compound, symmetry, system, method, remark, result, measured
orthorhombic lanthanum rhodate (100)/orthorhombic HfGeTe4(010), -, -, r2SCAN+rVV10 with HSE06 band edges, -, valence offset (film less substrate) -1.05 eV; conduction offset (film less substrate) 0.44 eV, -
ordered Cd0.5Hg0.25Zn0.25Se0.75S0.25, "Pmm2, orthorhombic", ε_biax = -2.4% in the (001) plane, PET-MAD-S 1.6 (machine-learned potential), -, lowest optical phonon at the zone centre (negative if imaginary) 16.52 cm⁻¹, -
ZnV1.75Al0.25O4, I41/a, random alloy, r2SCAN+U, -, mean nearest neighbour distances (V–O) 2.02 Å; mean nearest neighbour distances (Al–O) 1.92 Å, -
ZnPdNiMg, "I-4m2, tetragonal", -, DFT (r2SCAN), -, width of hyperbolic range 0.00 eV; mean interband ε2 from 800 to 2500 nm 23, -
MnZrO4, "P2_1/c, monoclinic", under 6 GPa pressure, WC, -, net moment 0.0 μB per atom, -
chalcopyrite SnCdAs2, -, "As on the Cd site (As_Cd), in the growth environment that most promotes this defect", r2SCAN+rVV10 with HSE06 band edges, further charges may be stable, formation energy with Fermi level at valence band top (charge +3) 1.64 eV; formation energy with Fermi level at valence band top (charge +1) 1.04 eV, -
Ni3Sn-type Ni3Zr, -, -, BEEF-vdW, -, volume 13 Å³ per atom, volume 13.27 Å³/atom (diffraction)
ScCuTe2, "C2/m, monoclinic", -, r2SCAN+rVV10, -, energy above hull 14 meV/atom; cohesive energy 4.25 eV/atom; density 6.04 g/cm³; formation energy with spin-orbit coupling -0.902 eV/atom, -
RbCuO, I4/mmm, -, r2SCAN + SOC, "The undoped crystal's own electrons and holes change the coefficient by 10 μV/K or more up to 10¹⁸ per cm³ at 900 K, and the second set's often at heavier doping and lower temperature too. Those values hang on the gap, and on giving electrons and holes the same relaxation time. r2SCAN usually makes a gap too narrow; The holes are so heavy that they may hop rather than move in bands, which the calculation assumes", "undoped Seebeck coefficient (a, 900 K) -902 μV/K; undoped Seebeck coefficient (c, 900 K) -25 μV/K", -
ZrGa/InAlAs2(001), -, -, r2SCAN with HSE06 band edges, this method failed its lab check, electron barrier 0.33 eV; hole barrier 1.03 eV, -
ferrosilite (FeSiO3), "Pbca, orthorhombic", -, r2SCANh, in its own antiferromagnetic order, net moment 0.0 μB per atom, -
AlRuMnMo, "F-43m, cubic", -, DFT (r2SCAN), -, "electrons per atom (filled shells, Mo 4d) 5.3; band centre from the Fermi level (filled shells, Mo 4d) -3.10 eV; electrons per atom (filled shells, Mn 3d) 5.7; band centre from the Fermi level (filled shells, Mn 3d) -2.71 eV; electrons per atom (filled shells, Ru 4d) 7.4; band centre from the Fermi level (filled shells, Ru 4d) -3.30 eV", -
Sc2OSe2, "C2/m, monoclinic", at a temperature of 300 K, DFT (r2SCAN), -, frequency below which heat is carried (50%) 60 cm-1; frequency below which heat is carried (90%) 167 cm-1, -
Bi2O3S2, "Cmme, orthorhombic", -, r2SCAN+rVV10, -, density 7.31 g/cm³; energy above competing phases 316 meV/atom; cohesive energy 3.67 eV/atom; states at Fermi level 0.07 per eV per atom, -
SrMgNi(PO4)2, P-1, -, r2SCAN+U, -, calculated least direct gap 4.13 eV, -
ZrTaFeAl3, R3m, -, hybrid DFT (HSE06), "doubtful: the run may have ended in a false, metastable or unconverged electronic or spin state", lowest optical phonon at the zone centre (negative if imaginary) -265.8 cm⁻¹, -
Cu8Ag, "R-3, rhombohedral", "(0001) surface plane, d_slab = 18.8 Å", BLYP, doubtful: it includes the strain energy of another functional's geometry, surface energy 1.1 J/m², -
Zn3Rb2F8, "C2/m, monoclinic", -, DFT (r2SCAN), -, calculated least direct gap 5.05 eV, -
USrCa2O6, "R-3, rhombohedral", -, DFT (r2SCAN), -, volume 16 Å³ per atom, -
Ti2HfCaO7, "P-1, triclinic", "Nb atom occupying a Hf lattice site (Nb_Hf), Wyckoff site 2i, x = 0.5, y = 0.76, z = 0.97", hybrid DFT (HSE06), -, transition level above valence band (+1/0) 3.85 eV; transition level below conduction band (+1/0) 0.78 eV, -
TbPdAs, Pnma, holes, r2SCAN + SOC, "The undoped crystal's own electrons and holes change the coefficient by 10 μV/K or more up to 10¹⁹ per cm³ at 300 K, up to 10²⁰ at 600 K and up to 10²⁰ at 900 K, and the second set's often at heavier doping and lower temperature too. Those values, of which some even have their sign reversed, hang on the overlap, and on giving electrons and holes the same relaxation time. r2SCAN can close a real gap. In the DFT code and without spin-orbit coupling, HSE06 gives these bands no gap", Seebeck coefficient at 600 K (doping 1e+18 per cm³) -6 μV/K; Seebeck coefficient at 600 K (doping 1e+19 per cm³) 9 μV/K; Seebeck coefficient at 600 K (doping 1e+20 per cm³) 73 μV/K; Seebeck coefficient at 600 K (doping 1e+21 per cm³) 34 μV/K, -
CuZn2AlSe4, I-42m, "Li on Zn's site, in the growth that favours it most", r2SCAN with HSE06 band edges, -, formation energy with Fermi level in mid gap 0.00 eV, -
V3Ga2O8, "Cmce, orthorhombic", (110) surface plane, DFT (r2SCAN), -, surface energy 1.3 J/m², -
amorphous Zr56Ir14Si5B25, -, -, DFT (r2SCAN), a learned potential made the glass; not converged, thermopower at 300 K -1.7 μV/K, -